We ran r2SCAN meta-GGA on a (100) slab of TiO2(B) in C2/m, #12 (11.5 Å film) and found that its calculated smallest direct gap is 3.392 eV. In experiments on bulk TiO2 (anatase, I41/amd), the smallest direct gap is 3.5 eV.
We ran HSE06 hybrid DFT on ZnS in F-43m (on the lattice of ZnSe) and found that its calculated smallest direct gap is 2.773 eV. In experiments on unstrained ZnS (sphalerite, F-43m), the band gap is 3.6 eV.
We ran WC on rock-salt BaTe in Fm-3m (+2% biaxial strain in the (001) plane, other dimensions held) and found that its calculated smallest direct gap is 1.817 eV.
When Ca3AsCl3 in Pm-3m, #221 (on the lattice of Ca3PCl3) is calculated with SCAN, the calculated smallest direct gap is 2.105 eV.
We ran HSE06@PBE on a sheet of Bi3SbTe6 (+0.5% uniaxial strain along a shortest lattice vector) and found that its calculated smallest direct gap is 1.601 eV.
We ran PBE0@PBE on BeZnS2 in P3m1, #156 (-2% uniaxial strain along [0001]) and found that its calculated smallest direct gap is 5.398 eV.
We ran DFT (PBEsol) on AlNbO4 in C2/c and found that its calculated smallest direct gap is 2.817 eV.
We ran WC on ScAlN2 in R-3m and found that its calculated smallest direct gap is 2.524 eV.
We ran HSE06 hybrid DFT on a nanosheet of MoSeTe (two layers, parallel, Se over a hollow) and found that its calculated smallest direct gap is 1.194 eV.
When zinc-blende GaAs in F-43m (-1.5% uniaxial strain along [110], other dimensions held) is calculated with r2SCAN meta-GGA, the calculated smallest direct gap is 0.979 eV. Experiment gives unstrained GaAs (F-43m) a band gap of 1.43 eV (bulk).
We ran GW (G0W0 from PBE) on zinc-blende BP in F-43m, #216 (+2.4% uniaxial strain along [001], other dimensions held) and found that its calculated smallest direct gap is 4.178 eV. Measurements on BP (F-43m) find a smallest direct gap of 4.25 eV (film, photo- and electroreflectance).
When alpha-NaFeO2-type NaInO2 in R-3m, #166 (on the lattice of CuInO2) is calculated with PBE+U, the calculated smallest direct gap is 1.304 eV. In the lab, unstrained NaInO2 (R-3m) shows a band gap of 3.9 eV (powder).
When InAlO3 in P63/mmc is calculated with HSE06@PBE, the calculated smallest direct gap is 4.078 eV.
When ordered In0.125Al0.875N in P3m1, #156 is calculated with DFT-LDA, the calculated smallest direct gap is 1.522 eV.
We ran PW91 on cubic CdTe and found that its calculated smallest direct gap is 0.704 eV. Experimentally, it has a band gap of 1.56 eV (zincblende, 300 K).
We ran DFT (PBEsol) on zinc-blende CdSe in F-43m, #216 and found that its calculated smallest direct gap is 0.481 eV. In experiments on it, the band gap is 1.67 eV (zincblende).
We ran GW (G0W0 from PBE) on inverse perovskite LiBaF3 (at 4 GPa) and found that its calculated smallest direct gap is 9.952 eV. Measurements on LiBaF3 (Pm-3m) at ambient pressure find a band gap of 9.8 eV.
We ran B3LYP on hexagonal diamond Si (+3% biaxial strain in the (10-10) plane, other dimensions held) and found that its calculated smallest direct gap is 2.146 eV. In experiments on unstrained Si (Fd-3m), the smallest direct gap is 3.37 eV (298 K).
We ran PBE0@PBE on a nanosheet of BiSbSe2Te and found that its calculated smallest direct gap is 2.347 eV.
When LiAlGeO4 in I-4, #82 is calculated with DFT (PBEsol), the calculated smallest direct gap is 4.276 eV.
We ran DFT (PBEsol) on Sr2BiTaO6 in Pmm2, #25 (on the lattice of Ba2BiTaO6) and found that its calculated smallest direct gap is 2.093 eV.
When rock-salt MgO (-0.5% biaxial strain in the (001) plane) is calculated with GLLB-SC, the calculated smallest direct gap is 8.282 eV. Measurements on unstrained MgO (Fm-3m) find a band gap of 7.6 eV.
We ran HSE06@PBE on wurtzite CdS (at 1.5 GPa) and found that its calculated smallest direct gap is 2.172 eV. Measurements on CdS (greenockite, P63mc) at ambient pressure find a band gap of 2.4 eV.
When HgF2 in Fm-3m, #225 (-2.4% uniaxial strain along [111]) is calculated with r2SCAN meta-GGA (remark: doubtful), the calculated smallest direct gap is 1.371 eV.